| Crystal | Space group | Case | Functional | Remark | Result | expt. |
|---|---|---|---|---|---|---|
| amorphous Bi0.35Al0.19Te0.46O1.73 | - | - | r2SCAN+rVV10 | a learned potential made the glass | density 6.279 g/cm^3; tensile modulus 47.437 GPa; ⟨CN_cation⟩ 4.514; average bond distance 2.073 angstrom; E_form -1.552 eV atom⁻¹ | - |
| CaMg3Se4 | Cm | -3.6% [010] uniaxial strain | PBEsol | - | ΔE vs. the undeformed cell 3.882 meV atom⁻¹; axial stress under uniaxial loading (tensile positive) -1.266 GPa | - |
| SnMgSe2 | Pmc2_1 | - | r2SCAN | - | heat of formation -0.86 eV atom⁻¹ | - |
| HfRhSn | Pnma | - | PET-OMAD-S (machine-learned potential) | - | volume 18.7 Å^3/atom | - |
| KNaGdNbO5 | P4/nmm | - | HSE06 | - | computed band gap E_g 4.73 eV | - |
| (100) orthorhombic distrontium silicide surface | Pnma | outermost layer Sr, subsurface Sr and 2 Si, from the bulk band edges | HSE06 | - | surface IP 2.34 eV | - |
| tuite (tricalcium phosphate) | - | - | r2SCAN | has imaginary modes | ion-clamped dielectric constant 3.03; refractive index n 1.74; linear birefringence 0.021; normal-incidence reflectance below the band gap 0.073; electronic polarizability volume 14.3 Å³ per formula unit; highest longitudinal-optic (LO) polar mode frequency 1195 1/cm | refractive index 1.701 (at 589 nm, in the basal plane, immersion method); Ca3(PO4)2 (α, P21/c): size of the birefringence 0.003 |
| LiGaAs2O7 | C2 | - | r2SCAN shifted to the HSE06 gap | - | RI at 589 nm (vibration direction 8° from a) 1.76; n(589 nm) nearly ⊥ ab 1.80; b-axis refractive index at 589 nm 1.81 | - |
| CuNbO3 | C2/m | electrons | r2SCAN + SOC | The undoped crystal's own electrons and holes change the coefficient by 10 μV/K or more up to 10¹⁸ per cm³ at 900 K, and the second set's often at heavier doping and lower temperature too. Those values hang on the gap, and on giving electrons and holes the same relaxation time. r2SCAN usually makes a gap too narrow. HSE06 gives these bands a gap of 2.19 eV | 600 K Seebeck coefficient when doped to 1e+18 carriers per cubic centimeter -761 μV K⁻¹; 600 K Seebeck coefficient when doped to 1e+19 carriers per cubic centimeter -562 μV K⁻¹; 600 K Seebeck coefficient when doped to 1e+20 carriers per cubic centimeter -363 μV K⁻¹; 600 K Seebeck coefficient when doped to 1e+21 carriers per cubic centimeter -157 μV K⁻¹ | - |
| MgPtAu2 | P4/mmm | - | r2SCAN | - | reflectance at a wavelength of 450 nm 58 %; reflectance at a wavelength of 550 nm 65 %; reflectance at a wavelength of 633 nm 67 %; reflectance at a wavelength of 650 nm 67 % | - |
| Ra2EuBiO6 | C2/m | - | r2SCAN shifted to the HSE06 gap | - | n_∞ 1.98; ion-clamped dielectric constant 3.92; optical constant n at 589 nm 2.02; Δn (long-wavelength limit) 0.019; refractive-index anisotropy at 589 nm 0.029; Abbe's number 28 | - |
| Ca2GaSbS5 | Pnma | - | r2SCAN+rVV10 | - | magnetic moment per atom 0.00 μB/atom | - |
| Sb2SiTe4 | R-3m | (0001) surface | r2SCAN+rVV10 | - | surface energy 0.16 J m⁻² | - |
| Ti5NbBi2 | I4/mmm | - | r2SCAN | - | bulk resistivity times mean free path along the axis where the product is largest 27.9 ×10⁻¹⁶ Ω m² | - |
| Li3FeIrO5 | P-1 | - | r2SCAN+U | - | effective mass of holes at 14° to the b-axis 2.9 mₑ; m_h* (21° from a*) 4.4 mₑ; effective hole mass along a direction tilted 3° from the normal to the a–b plane 24 mₑ | - |
| tetragonal strontium titanate | - | interstitial Al diffusion, 3+ charge state | r2SCAN | - | three-dimensional migration energy 0.42 eV | - |